First-principles data

crystal	space group	case	method	remark	theoretical band gap [eV]	experiment
FeVO4	P-421m	-	r2SCAN+U	-	1.14	FeVO4 (P-1): optical gap 2.1 eV
KBiTe2	R-3m	-	HSE06 hybrid DFT	-	1.65	-
RuSi	P21/c	-	HSE12s	-	0.00	RuSi (P213): band gap 0.26 eV (electrical transport)
MgGa2F6	C2/c	-	r2SCAN meta-GGA	-	4.65	-
TiZnGa(11-20) surface	P-6m2	12.5 Å thick film	HSEsol	-	0.00	-
Ag2PdO2	Immm	r²SCAN-relaxed geometry	QSGW with the vertex	-	1.32	-
LaCuSnSe3	Cmcm	-	r2SCAN+rVV10	-	1.35	-
LaSc0.125Lu0.875O3	Pnma	random substitutional alloy	HSE06 hybrid DFT	-	6.15	-
Rh2MnIn	Fm-3m	-	r2SCAN meta-GGA	-	0.00	-
Mg3MoN3	Cmcm	-	HSE06 hybrid DFT	-	0.44	-
CdZn2Te3	C2221	-	HSE06 hybrid DFT	-	1.92	-
SrLaCdSbO6	Pc	-	HSEsol	-	4.16	-
HfW4VN6	P3m1	lattice parameters set to HfTi4VN6 values	TPSS	-	0.00	-
MoRuRhIr	Pmmm	-	r2SCAN meta-GGA	-	0.00	-
PdNi2Sn4(001) surface	C2/m	5.1 Å thick film	r2SCAN+rVV10	-	0.00	-
SnTaMoS6	P3m1	at 4.5 GPa	PBEsol+DMFT	-	0.00	-
LaFe2GeP	I4mm	-	HSE06 hybrid DFT	-	0.00	-
RuIr2	I4/mmm	-	LDA+SOC	-	0.00	-
Ir2Co4AlGa5	I4/mmm	-	HSE03	-	0.00	-
La4Bi2TeSe	P2/m	-	r2SCAN+rVV10	-	0.00	-
Pb4Zn4Se2Te3S3	Pm	lattice parameters set to Pb4Sn4Se2Te3S3 values	HSE06 hybrid DFT	doubtful: a control may not isolate what it is meant to, or may not be quite as described	1.16	-
In2Se	P-3m1	-	HSEsol+SOC	-	0.00	-
In3Ga4P4As3	R3m	on the lattice of In3Al4P4As3	rev-vdW-DF2	-	0.00	-
monoclinic GeP	C2/m	-	r2SCANh	-	1.62	band gap 0.9 eV